quadruple perovskite GdCu<sub>3</sub>Mn<sub>4</sub>O<sub>12</sub>
functional: r²SCAN+U
E_above_hull: 6 meV atom⁻¹
electronic density of states at the Fermi level N(E<sub>F</sub>): 0.17 per eV per atom
γ<sub>band</sub>: 8.0 mJ/(mol K²)
density ρ: 6.56 g/cc

Sc3RhAl3Ge2 (space group P-62m)
functional: r2SCAN
E_above_hull: 0.0 meV atom⁻¹
cohesion energy: 4.93 eV/atom
electronic density of states at the Fermi level N(E<sub>F</sub>): 0.30 per eV per atom
γ<sub>band</sub>: 6.30 mJ/(mol K²)
density ρ: 4.94 g/cc

Fe<sub>4</sub>ZnGa<sub>3</sub> (space group R-3m), under uniaxial strain of -2.4% in the [1-100] direction, other dimensions fixed
functional: PBEsol+DMFT
electronic specific heat coefficient C<sub>el</sub>/T: 71.240 mJ/(mol K²)

NiCrTeO<sub>6</sub> (space group P-31c)
functional: r²SCAN+U
E_above_hull: 78 meV atom⁻¹
electronic density of states at the Fermi level N(E<sub>F</sub>): 0.04 per eV per atom
γ<sub>band</sub>: 0.81 mJ/(mol K²)
density ρ: 5.82 g/cc
formation energy per atom including spin-orbit coupling: -1.439 eV/atom

Y4InAsTe2 (space group P2/m)
functional: r²SCAN+rVV10
E_above_hull: 71 meV atom⁻¹
cohesion energy: 4.91 eV/atom
electronic density of states at the Fermi level N(E<sub>F</sub>): 0.24 per eV per atom
γ<sub>band</sub>: 4.64 mJ/(mol K²)
density ρ: 5.91 g/cc
formation energy per atom including spin-orbit coupling: -1.394 eV/atom

Fe<sub>13</sub>Ga<sub>3</sub> (space group Amm2)
functional: r2SCAN
E_above_hull: 15 meV atom⁻¹
cohesion energy: 4.41 eV/atom
electronic density of states at the Fermi level N(E<sub>F</sub>): 0.57 per eV per atom
γ<sub>band</sub>: 21.3 mJ/(mol K²)
density ρ: 8.02 g/cc

ScYN<sub>2</sub> (space group Pmmm)
functional: PET-OMAD-S (machine-learned potential)
lowest zone-center optical phonon frequency (negative if imaginary): 121.3 1/cm
isotropically averaged linear thermal expansion coefficient (TEC) at room temperature: 9.489 ppm/K
mode-averaged Grüneisen parameter at room temperature: 1.963
constant-pressure heat capacity (Cp) at room temperature: 81.52 J/(mol K)
entropy at 298.15 K: 77.08 J/(mol K)

TiOsP (space group P-62m)
functional: r2SCAN
E_above_hull: 19 meV atom⁻¹
cohesion energy: 6.31 eV/atom
electronic density of states at the Fermi level N(E<sub>F</sub>): 0.80 per eV per atom
γ<sub>band</sub>: 5.67 mJ/(mol K²)
density ρ: 10.77 g/cc
formation energy per atom including spin-orbit coupling: -0.901 eV/atom

BaFeAl<sub>4</sub> (space group Pmma)
functional: r2SCAN
E_above_hull: 59 meV atom⁻¹
cohesion energy: 3.73 eV/atom
electronic density of states at the Fermi level N(E<sub>F</sub>): 0.56 per eV per atom
γ<sub>band</sub>: 7.92 mJ/(mol K²)
density ρ: 3.94 g/cc

VPd (space group Pnma), (100) surface, 4.6 Å film
functional: PBEsol+DMFT
electronic specific heat coefficient C<sub>el</sub>/T: 5.648 mJ/(mol K²)

HoCrTeO<sub>6</sub> (space group P-31c)
functional: r²SCAN+U
isochoric heat capacity C<sub>V</sub> at T = 50 K: 21.6 J/(mol K)
isochoric heat capacity C<sub>V</sub> at T = 100 K: 59.4 J/(mol K)
isochoric heat capacity C<sub>V</sub> at T = 200 K: 123.3 J/(mol K)
isochoric heat capacity C<sub>V</sub> at T = 298 K: 162.9 J/(mol K)
isochoric heat capacity C<sub>V</sub> at T = 600 K: 205.2 J/(mol K)
isochoric heat capacity C<sub>V</sub> at T = 1000 K: 216.9 J/(mol K)

NbGe<sub>2</sub> (space group Fddd), spin-orbit: if heavy
functional: r²SCAN with the coupling to phonons
Sommerfeld coefficient γ (r2SCAN, SOC-corrected where applicable): 3.56 mJ/(mol K²)
experiment: NbGe2 (P6222): Sommerfeld coefficient 7.35 mJ/(mol K²) (by heat capacity, on a single crystal)

HfV<sub>2</sub>N (space group P4/nmm)
functional: PBEsol+DMFT
electronic specific heat coefficient C<sub>el</sub>/T: 12.832 mJ/(mol K²)

BaAgN (space group C2/m)
functional: r²SCAN+rVV10
E_above_hull: 69 meV atom⁻¹
cohesion energy: 3.84 eV/atom
electronic density of states at the Fermi level N(E<sub>F</sub>): 0.47 per eV per atom
γ<sub>band</sub>: 3.33 mJ/(mol K²)
density ρ: 6.16 g/cc

Li<sub>2</sub>IrSi<sub>3</sub> (space group P6<sub>3</sub>/mmc)
functional: r2SCAN
superconducting energy gap: 0.35 meV
relative spread of SC gap values: 52 %
London penetration depth λ<sub>L</sub>: 58 nm
coherence length: 250 nm
phonon-enhanced Sommerfeld coefficient: 5.3 mJ/(K² mol of formula units)
density of states at the Fermi level for both spins: 0.25 per eV per atom
experiment: Li2IrSi3 (trigonal, P31c): Sommerfeld coefficient 5.298 mJ/(mol K²) (specific heat)

Hg2CdTeSe2 (space group Cmc21)
functional: r²SCAN+rVV10
isochoric heat capacity C<sub>V</sub> at T = 50 K: 80.4 J/(mol K)
isochoric heat capacity C<sub>V</sub> at T = 100 K: 121.2 J/(mol K)
isochoric heat capacity C<sub>V</sub> at T = 200 K: 141.0 J/(mol K)
isochoric heat capacity C<sub>V</sub> at T = 298 K: 145.8 J/(mol K)
isochoric heat capacity C<sub>V</sub> at T = 600 K: 148.8 J/(mol K)
isochoric heat capacity C<sub>V</sub> at T = 1000 K: 149.4 J/(mol K)

Ba3YRu2O9 (space group P63/mmc)
functional: r2SCAN
isochoric heat capacity C<sub>V</sub> at T = 50 K: 74 J/(mol K)
isochoric heat capacity C<sub>V</sub> at T = 100 K: 158 J/(mol K)
isochoric heat capacity C<sub>V</sub> at T = 200 K: 258 J/(mol K)
isochoric heat capacity C<sub>V</sub> at T = 298 K: 306 J/(mol K)
isochoric heat capacity C<sub>V</sub> at T = 600 K: 354 J/(mol K)
isochoric heat capacity C<sub>V</sub> at T = 1000 K: 366 J/(mol K)

Al-substituted Ag<sub>3</sub>Sn (1 of 6 Sn sites)
functional: r2SCAN
volume change on formation from the elements: -4.66 %
formation energy relative to the pure elements: -0.0120 eV/atom
energy relative to competing phases: 0.0010 eV/atom

Mn2Fe2Co (space group R-3m)
functional: PBEsol+DMFT
electronic specific heat coefficient C<sub>el</sub>/T: 30.100 mJ/(mol K²)

TaNTe (space group R-3m)
functional: r²SCAN+rVV10
E_above_hull: 49 meV atom⁻¹
cohesion energy: 6.12 eV/atom
electronic density of states at the Fermi level N(E<sub>F</sub>): 0.27 per eV per atom
γ<sub>band</sub>: 1.89 mJ/(mol K²)
density ρ: 9.54 g/cc
formation energy per atom including spin-orbit coupling: -0.899 eV/atom

Fe2AuAl (space group P4mm)
functional: r2SCAN
E_above_hull: 75 meV atom⁻¹
cohesion energy: 4.24 eV/atom
electronic density of states at the Fermi level N(E<sub>F</sub>): 0.34 per eV per atom
γ<sub>band</sub>: 3.24 mJ/(mol K²)
density ρ: 10.13 g/cc
formation energy per atom including spin-orbit coupling: -0.163 eV/atom

NbCoRuPt (space group Pmmm)
functional: r2SCAN
E_above_hull: 45 meV atom⁻¹
cohesion energy: 6.17 eV/atom
electronic density of states at the Fermi level N(E<sub>F</sub>): 0.49 per eV per atom
γ<sub>band</sub>: 4.60 mJ/(mol K²)
density ρ: 13.07 g/cc
formation energy per atom including spin-orbit coupling: -0.382 eV/atom

CuAu-ordered CuAlSe<sub>2</sub> (space group P-4m2)
functional: PBEsol
lowest zone-center optical phonon frequency (negative if imaginary): 66.48 1/cm
isotropically averaged linear thermal expansion coefficient (TEC) at room temperature: 6.143 ppm/K
mode-averaged Grüneisen parameter at room temperature: 0.760
constant-pressure heat capacity (Cp) at room temperature: 92.28 J/(mol K)
entropy at 298.15 K: 134.00 J/(mol K)

YAgBi<sub>2</sub> (space group P4/nmm)
functional: r²SCAN+rVV10
E_above_hull: 36 meV atom⁻¹
cohesion energy: 3.69 eV/atom
electronic density of states at the Fermi level N(E<sub>F</sub>): 0.36 per eV per atom
γ<sub>band</sub>: 3.40 mJ/(mol K²)
density ρ: 9.84 g/cc
formation energy per atom including spin-orbit coupling: -0.515 eV/atom